Computed values

When FeMn3Nb2 [P63/mmc] is calculated with r2SCAN meta-GGA, the cell volume per atom is 13.9 Å³/atom. When BaTl2Y [Fm-3m] (non-spin-polarized) is calculated with r2SCAN meta-GGA, the cell volume per atom is 32.8 Å³/atom. When FeGe4La2Rh [Amm2] ((010)-plane biaxial strain: +0.75%) is calculated with DFT (PBEsol), the cell volume per atom is 19.6 Å³/atom. When NaSi [C2/c] is calculated with r2SCAN meta-GGA, the cell volume per atom is 23.7 Å³/atom. As measured, it has a volume of 24.23 Å³/atom (293 K, diffraction). We ran PET-OMat-S (machine-learned potential) on Bi2CuO6Ru [R3] (external pressure of 2 GPa) (remark: not the ground state) and found that its cell volume per atom is 12.8 Å³/atom. We ran r²SCAN+U+rVV10 on CoNiO3 [R-3] and found that its cell volume per atom is 8.8 Å³/atom. When FeSc3Zr [Pnma] is calculated with r2SCAN meta-GGA, the cell volume per atom is 21.0 Å³/atom. When FeGaU [P-62m] is calculated with r2SCAN meta-GGA, the cell volume per atom is 17.2 Å³/atom. When thallium fluoride [P4/nmm] (external pressure of 1.5 GPa) is calculated with rVV10, the cell volume per atom is 20.4 Å³/atom. In the lab, TlF (P4/nmm) at ambient pressure shows a volume of 21.91 Å³/atom (diffraction). We ran PET-OMat-S (machine-learned potential) on AsPSr2Zn [Cmc21] and found that its cell volume per atom is 26.7 Å³/atom. We ran r²SCAN+D3(BJ)-ATM on AgGaTe2 [C2] and found that its cell volume per atom is 30.3 Å³/atom. Experimentally, AgGaTe2 (I-42d) has a volume of 29.51 Å³/atom (diffraction). We ran r²SCAN+rVV10 on HgKS3Sb [C2/c] and found that its cell volume per atom is 26.4 Å³/atom. When it is measured, the volume is 26.51 Å³/atom (diffraction). When Ge3Y [Cmcm] is calculated with r²SCAN+D3(BJ)-ATM, the cell volume per atom is 20.4 Å³/atom. We ran r2SCAN meta-GGA on Au4Ga7Zn [P-43m] and found that its cell volume per atom is 18.9 Å³/atom. When N4PdTi6 [Cmcm] is calculated with r2SCAN meta-GGA, the cell volume per atom is 11.4 Å³/atom. We ran r2SCAN meta-GGA on dichromium carbide [Pnnm] and found that its cell volume per atom is 10.6 Å³/atom. When GaIn7S4Se4 [P3m1] (-0.75% strain applied along the [0001] axis) is calculated with r²SCAN+D3(BJ), the cell volume per atom is 27.2 Å³/atom. When I5KLi3Tl [Cm] is calculated with HSE06 hybrid DFT, the cell volume per atom is 35.2 Å³/atom. When Au6MnPd5 [Cmmm] is calculated with r2SCAN meta-GGA, the cell volume per atom is 16.2 Å³/atom. When LaPdGa2Al4 [P4/mmm] is calculated with r2SCAN meta-GGA, the cell volume per atom is 18.9 Å³/atom. We ran r2SCAN meta-GGA on BeCaO2 [I-42d] and found that its cell volume per atom is 10.1 Å³/atom. When Bi4Se3Te3 [R3m] (+2.4% uniaxial strain along [11-20]) is calculated with BEEF-vdW, the cell volume per atom is 34.6 Å³/atom. When BrCl5Cs2 [P21/m] is calculated with r2SCAN meta-GGA, the cell volume per atom is 35.3 Å³/atom. We ran r2SCAN meta-GGA on Ge3La2Ni4P [P4mm] and found that its cell volume per atom is 16.8 Å³/atom. We ran r2SCAN meta-GGA on Zr2CuAl3 [P63/mmc] and found that its cell volume per atom is 16.9 Å³/atom. We ran DFT (PBEsol) on K3NbO2SeS [Cm] and found that its cell volume per atom is 27.8 Å³/atom. We ran r2SCAN meta-GGA on AlCaCl6 [Fm-3m] and found that its cell volume per atom is 31.4 Å³/atom. We ran r2SCAN meta-GGA on Al11GaMg17 [Cm] and found that its cell volume per atom is 19.7 Å³/atom. When elpasolite F6InNaRb2 is calculated with r2SCAN meta-GGA, the cell volume per atom is 16.2 Å³/atom. When In4NAs3 [Pmm2] is calculated with r2SCAN meta-GGA, the cell volume per atom is 24.6 Å³/atom. When BiInS2 [C2/m] (external pressure of 3 GPa) is calculated with DFT (PBEsol), the cell volume per atom is 24.0 Å³/atom. When GaNi3 [I4/mmm] (+0.75% strain applied along the [110] axis) is calculated with DFT (PBEsol), the cell volume per atom is 11.0 Å³/atom.